Calculated properties

Compound	Space group	Case	lab value	Theory	Result
hexagonal CdTe	-	-	CdTe (P63mc): band gap 1.47 eV (film, UV-Vis absorption)	hybrid DFT (HSE06)	calculated smallest direct gap 1.541 eV
Rb2CuAuCl2Br4	I4/mmm, tetragonal	-	-	WC	calculated smallest direct gap 0.783 eV
CsIrS2	P63/mmc	-	-	B3LYP	calculated smallest direct gap 2.733 eV
AlAsSSe3	P1	-	-	DFT (r2SCAN)	calculated smallest direct gap 1.419 eV
β-MgMoO4	C2/m, monoclinic	+4.5% [100] uniaxial strain, lateral dimensions fixed	unstrained MgMoO4 (C2/m): band gap 4.97 eV (single crystal, optical absorption edge)	hybrid DFT (HSE06)	calculated smallest direct gap 5.325 eV; energy relative to the unstrained cell 11.46 meV/atom; uniaxial stress, positive in tension 6.159 GPa
CdSbSe2Cl	C2/m, monoclinic	using the CdSbS2Cl cell parameters	-	hybrid DFT (HSE06)	calculated smallest direct gap 2.092 eV; shear modulus (Hill average) 19.45 GPa; Young's modulus (Hill average) 50.96 GPa; Poisson's ratio (Hill average) 0.310; longitudinal speed of sound in a polycrystal 3.505 km/s; transverse speed of sound in a polycrystal 1.838 km/s
barium tin oxide BaSnO3	C2/m, monoclinic	-	BaSnO3 (cubic perovskite, Pm-3m): smallest direct gap 3.1 eV (single crystal, optical transmission)	GW (G0W0 from r2SCAN)	calculated smallest direct gap 4.136 eV
cesium bromide CsBr3	R-3m, rhombohedral	-	-	DFT (r2SCAN)	calculated smallest direct gap 2.710 eV
B3P2As	Pmm2	-	-	SCAN0	calculated smallest direct gap 2.817 eV
SiCl4	I-43m, cubic	-	-	PBE0-1/3	calculated smallest direct gap 9.216 eV
wurtzite InSb	-	-	InSb (zincblende, F-43m): band gap 0.17 eV (300 K)	PBE0	calculated smallest direct gap 0.967 eV
Mg3BN3	P4/mmm, tetragonal	+1.5% [001] uniaxial strain	-	MS1	calculated smallest direct gap 0.977 eV